Calculated properties

We ran PBEsol+DMFT on hexagonal Pd<sub>3</sub>B in P6<sub>3</sub>22, hexagonal and found that its electronic heat capacity coefficient γ is 3.216 mJ/(mol K²).

We ran PBEsol+DMFT on orthorhombic Nb<sub>4</sub>N<sub>3</sub> in Fmmm, orthorhombic and found that its electronic heat capacity coefficient γ is 7.959 mJ/(mol K²).

We ran PBEsol+DMFT on Ag8Ni in I4/mmm and found that its electronic heat capacity coefficient γ is 10.233 mJ/(mol K²).

We ran PBEsol+DMFT on cubic CoRhAl in F-43m, cubic and found that its electronic heat capacity coefficient γ is 70.95 mJ/(mol K²).

When W2TiSe6 in P-6m2 is calculated with PBEsol+DMFT, the electronic heat capacity coefficient γ is 1.908 mJ/(mol K²).

We ran PBEsol+DMFT on A15 Ti<sub>3</sub>Ir and found that its electronic heat capacity coefficient γ is 17.200 mJ/(mol K²). Measurements on it find a Sommerfeld coefficient of 22.48 mJ/(mol K²) (from the heat capacity, on a polycrystal).

We ran PBEsol+DMFT on hexagonal Ti<sub>3</sub>N in P6<sub>3</sub>22, hexagonal and found that its electronic heat capacity coefficient γ is 4.176 mJ/(mol K²).

When NbIr3 in Pm-3m (+1% uniaxial strain along [110]) is calculated with PBEsol+DMFT, the electronic heat capacity coefficient γ is 3.540 mJ/(mol K²).

When Rh2AuGe in Fm-3m is calculated with PBEsol+DMFT, the electronic heat capacity coefficient γ is 3.644 mJ/(mol K²).

We ran PBEsol+DMFT on trigonal ZrMo<sub>4</sub>Se<sub>10</sub> in P-3m1, trigonal and found that its electronic heat capacity coefficient γ is 14.78 mJ/(mol K²).

We ran PBEsol+DMFT on trigonal Ti<sub>2</sub>VSSe<sub>5</sub> in P3m1, trigonal and found that its electronic heat capacity coefficient γ is 29.466 mJ/(mol K²).

We ran PBEsol+DMFT on tetragonal Ni<sub>5</sub>PbSi in P4/mmm, tetragonal (keeping the Ni<sub>5</sub>GeSi lattice) and found that its electronic heat capacity coefficient γ is 3.787 mJ/(mol K²).

When tetragonal FeSnAl in I4mm, tetragonal is calculated with PBEsol+DMFT, the electronic heat capacity coefficient γ is 32.34 mJ/(mol K²).

We ran PBEsol+DMFT on orthorhombic Co<sub>2</sub>Pt<sub>2</sub>Cu in Imm2, orthorhombic and found that its electronic heat capacity coefficient γ is 83.10 mJ/(mol K²).

When ScHfRu2 in Immm is calculated with PBEsol+DMFT, the electronic heat capacity coefficient γ is 4.416 mJ/(mol K²).

When orthorhombic LaY<sub>3</sub>Co<sub>4</sub> in Imm2, orthorhombic is calculated with PBEsol+DMFT, the electronic heat capacity coefficient γ is 68.384 mJ/(mol K²).

When cubic Cr<sub>3</sub>Co in Pm-3n, cubic is calculated with PBEsol+DMFT, the electronic heat capacity coefficient γ is 26.460 mJ/(mol K²).

We ran PBEsol+DMFT on tetragonal Ti<sub>2</sub>PbO<sub>2</sub> in I4/mmm, tetragonal and found that its electronic heat capacity coefficient γ is 25.480 mJ/(mol K²).

We ran PBEsol+DMFT on monoclinic Ag<sub>7</sub>Ni<sub>3</sub> in C2/m, monoclinic and found that its electronic heat capacity coefficient γ is 43.54 mJ/(mol K²).

When orthorhombic Hf<sub>5</sub>Co in Cmmm, orthorhombic is calculated with PBEsol+DMFT, the electronic heat capacity coefficient γ is 20.328 mJ/(mol K²).

We ran PBEsol+DMFT on CrRu2Zn2 in I4/mmm and found that its electronic heat capacity coefficient γ is 12.290 mJ/(mol K²).

When tetragonal Co<sub>4</sub>Ga<sub>3</sub>Ge in P4/mmm, tetragonal is calculated with PBEsol+DMFT, the electronic heat capacity coefficient γ is 33.472 mJ/(mol K²).

When tetragonal Ti<sub>3</sub>PtAu<sub>2</sub> in P4/mmm, tetragonal (keeping the Sc<sub>3</sub>PtAu<sub>2</sub> lattice) is calculated with PBEsol+DMFT, the electronic heat capacity coefficient γ is 41.082 mJ/(mol K²).

When monoclinic Fe<sub>2</sub>Co<sub>2</sub>Al<sub>7</sub> (010) in C2/m, monoclinic (d<sub>slab</sub> = 11.1 Å) is calculated with PBEsol+DMFT, the electronic heat capacity coefficient γ is 46.03 mJ/(mol K²).